Computed values

r2SCAN run on Cu3Nb2O8 [P-1] (remark: not the ground state) finished: calculated maximum gap around the Fermi energy = 1.110 eV, calculated energy gap between occupied and unoccupied states = 0.720 eV; vs measured: Cu3Nb2O8 (P-1): band gap = 2.5 eV (film, 145 nm, 295 K, UV-vis absorption edge)
r2SCAN run on TaCo4Zn3 [I4/mmm] finished: mean atomic volume = 12.4 Å³/atom
r2SCAN run on BaPt(BO₃)₂ [R-3] finished: energy separation between the two highest valence bands = 0.12 eV
r2SCAN run on ZnHf₃N₂ [P6₃/mmc] finished: minimum Hf–N interatomic distance = 2.24 angstrom, minimum Zn–Hf interatomic distance = 2.87 angstrom
r2SCAN run on NaBa₄CuO₄(CO₃)₂ [I-42m] finished: C c-axis RMS displacement at 298 K = 0.087 angstrom, rms vibrational amplitude of carbon in a direction perpendicular to c at 298 K = 0.102 angstrom, O c-axis RMS displacement at 298 K = 0.145 angstrom, rms vibrational amplitude of oxygen in a direction perpendicular to c at 298 K = 0.131 angstrom
r2SCAN+rVV10 run on C₁₀H₄S₄ [C222₁] finished: minimum C–H interatomic distance = 1.08 angstrom, dNN(C–C) = 1.36 angstrom, minimum C–S interatomic distance = 1.72 angstrom
r2SCAN+U run on 2H-SrCoO₃ (remark: elastically unstable) finished: elastic stiffness C11 = 182 GPa, elastic stiffness C12 = 70.8 GPa, elastic stiffness C13 = 38.8 GPa, elastic stiffness C33 = 286 GPa, elastic stiffness C44 = -29.6 GPa
r2SCAN run on Sc₆MgAg₅ [Immm] finished: E_f = -0.22 eV per atom
PBEsol run on V₆Sn₂O [Fm-3m] finished: lowest Γ-point phonon frequency excluding acoustic modes (imaginary reported as negative) = 73.55 1/cm
r2SCAN+rVV10 with HSE06 band edges run on CaCdSn₂Se₄ [P2/m], Va_Sn defect, site 1f at 0 0.5 0.5, in the growth that favours it most (remark: Its formation energy is below zero at every Fermi level, so either the crystal takes up this defect in bulk, or a competing phase that would limit it isn't listed) finished: formation energy at the VBM for charge state 0 = -0.24 eV, formation energy at the VBM for charge state -1 = -0.24 eV, formation energy at the VBM for charge state -2 = -0.24 eV
r2SCAN run on InHf2(PO4)3 [R-3c] finished: energy above hull (E_hull) = 0.0 meV atom⁻¹, cohesive energy Ec = 6.14 eV per atom, ρ = 4.75 g/cm³, E_form (SOC) = -2.835 eV per atom
r2SCAN run on Ta₂Ru₅CuB₂ [P4/mbm] finished: E_f = -0.41 eV per atom
r2SCAN+U+rVV10 run on CoGa₂I₈ [C2/m] finished: Néel point = 2.1 K, mean-field estimate of the ordering temperature = 3.1 K, Weiss constant θ = -4.0 K, width of the magnon spectrum = 0.62 meV
r2SCAN run on Li₃Mg₅GeSb₃ [R3m] finished: 4s-projected electron count per Ge site in the occupied bands = 1.7, occupied Ge 4s band center relative to the valence band maximum = -8.15 eV, 4p-projected electron count per Ge site in the occupied bands = 4.6, occupied Ge 4p band center relative to the valence band maximum = -1.80 eV, 5s-projected electron count per Sb site in the occupied bands = 1.7, occupied Sb 5s band center relative to the valence band maximum = -9.13 eV
optB86b-vdW run on SrMgZrPt₂ [I-4m2], on the lattice of SrMgTiPt2 finished: D(E) averaged from about 0.2 eV below to about 0.2 eV above EF = 0.815 states/eV per atom
r2SCAN run on Ti₂AlC [R-3m] finished: bulk modulus B = 142 GPa; vs measured: Ti2AlC (P63/mmc): bulk modulus = 144 GPa (polycrystal, ultrasonic speeds of sound)
r2SCAN run on CdPd(CN)₆ [Fm-3m] finished: 2p-projected electron count per N site in the occupied bands = 3.6, occupied N 2p band center relative to the valence band maximum = -1.41 eV
r2SCAN+rVV10 run on Rb₂CdP₂S₆ [P2₁/c] finished: Vzz(Rb) = -2.62 ×10²¹ V/m², Rb quadrupolar asymmetry parameter ηQ = 0.94, magnitude of e²qQ/h at the Rb site = 8.45 MHz, highest-frequency Rb NQR line = 4.81 MHz, Vzz(Cd) = 4.02 ×10²¹ V/m², Cd quadrupolar asymmetry parameter ηQ = 0.23
r2SCAN+U and HSE06 run on FeB₄O₇ [P2₁/m] finished: static dielectric constant κ = 9.0
r2SCAN+D3(BJ)-ATM run on Li2LaAlO4 [I-42m] finished: lowest Γ-point phonon frequency excluding acoustic modes (imaginary reported as negative) = 185.2 1/cm, relative permittivity εr (electronic contribution, averaged over directions) = 3.543, direction-averaged n(0) = 1.882, optical anisotropy Δn (ne − no) = 0.039
r2SCAN with HSE06 band edges run on GeIrSe [P21], Ge vacancy, site 2a at 0.15 0 0.13 (remark: further charges may be stable) finished: number of singly occupied orbitals in the +1 charge state = 1, number of singly occupied orbitals in the -1 charge state = 1
r2SCAN run on Sr3PdGa2 [Pnma] finished: Sr-4d N(EF) per eV per Sr atom = 0.54, Pd-4d N(EF) per eV per Pd atom = 0.24, Ga-4s N(EF) per eV per Ga atom = 0.022, Ga-4p N(EF) per eV per Ga atom = 1.25
AMSET without the carriers' screening of phonons (r2SCAN's bands fitted to HSE06's, with spin-orbit coupling) run on wulfenite (PbMoO₄), temperature: 900, bands: hse06, carriers: electrons, doping: 19 finished: AMSET thermopower at n = 10¹⁹ cm⁻³ and T = 900 K = -548 μV/K
r2SCAN run on Ti3MoN4 [Pm-3m] finished: Fermi velocity (RMS average) = 6.18 10⁵ m/s, plasma frequency along the a axis = 7.48 eV, b-axis plasma energy ħω_p = 7.48 eV, c-axis plasma energy ħω_p = 7.48 eV
r2SCAN run on ScTaO₄ [P2₁/c] finished: calculated min. direct gap = 3.16 eV, calculated band-gap energy (incl. SOC) = 3.14 eV
r2SCAN run on KCuThS3 [Cmcm] finished: Vzz(K) = 0.43 ×10²¹ V/m², K quadrupolar asymmetry parameter ηQ = 0.96, magnitude of e²qQ/h at the K site = 0.627 MHz, highest-frequency K NQR line = 0.359 MHz, Vzz(Cu) = -1.00 ×10²¹ V/m², Cu quadrupolar asymmetry parameter ηQ = 0.26
HSE06 run on RbPb₂Cl₅ [P2₁/c] finished: E_f = -1.47 eV per atom
r2SCAN run on CaF2-type NiSi₂, +2.25% biaxial strain in the (110) plane finished: D(E) averaged from about 0.2 eV below to about 0.2 eV above EF = 0.283 states/eV per atom, Fermi velocity averaged over the Fermi surface = 6.525 10⁵ m/s, elastic strain energy = 11.45 meV atom⁻¹, average in-plane normal stress (+ tensile, − compressive) = 5.890 GPa
r2SCAN with HSE06 band edges run on gamma-TeO₂, Teᵢ defect finished: transition level (+4/+2) above Ev = 1.61 eV, transition level (+4/+2) below Ec = 2.64 eV, transition level (+2/0) above Ev = 2.40 eV, transition level (+2/0) below Ec = 1.85 eV, transition level (0/-2) above Ev = 3.03 eV, transition level (0/-2) below Ec = 1.22 eV
r2SCAN run on Mn₄CoZnN₂ [P-6m2] finished: bulk resistivity times mean free path along the axis where the product is largest = 60.6 ×10⁻¹⁶ Ω m²
r2SCAN run on BaSb₂O₆ [Fddd] finished: phonon cut-off frequency ν_max = 709 1/cm
r2SCAN+rVV10 run on Hg₂(OH)F₃·H₂O [P2₁/m] finished: ρ = 7.12 g/cm³, cohesive energy Ec = 2.93 eV per atom